Experimental results

[measured] Ba6Ca6Tl5Cu9O29 (P4/mmm, 55 atoms per cell, diffraction): cell volume V = 760 Å³
[measured] NH4Br (γ, PH4I type (B10), P4/nmm, 12 atoms per cell, below about -40 C): cell volume V = 130 Å³
[measured] DyCrO4 (zircon type, I41/amd, Z = 4, X-ray powder diffraction): cell volume V = 319.1 Å³
[measured] InGaZn2O5 (P63/mmc, Z = 2, single crystal, single-crystal XRD): cell volume V = 210.9 Å³